Calculated properties

According to r2SCAN+rVV10, InGa2NpCl6 (space group R3) has a m_e*[001] of 14 m_0.

At the MACE-MPA-0 (machine-learned potential) level, Ga3AlP4 (space group Pm) shows a formation energy from the elements of -0.47 eV/atom.

At the HSE06 level, SrGa2Te4 (space group Cccm) shows a calculated electronic band gap of 1.07 eV. Experiment gives SrGa2Te4 (I4/mcm) a band gap of 0.93 eV (powder, 295 K, diffuse reflectance).

At the r2SCAN with spin–orbit coupling level, LiPbP (space group R-3m) shows a r2SCAN+SOC band gap of 0.20 eV.